- InCr(BO3)2 (space group R-3): r²SCAN+U density 4.94 g/cm³, energy above competing phases -1 meV/atom
- A15 Mo3Pt: PBEsol with the coupling to phonons Sommerfeld coefficient γ 18.81 mJ/(mol K²)
- B1 scandium arsenide, 2 GPa: PW91 volume 20.3 Å³/atom; vs measured: ScAs (Fm-3m) at ambient pressure: volume = 20.39 Å³/atom (diffraction)
- Ti2CGa MAX phase (space group P63/mmc): LDA volume 13.0 Å³/atom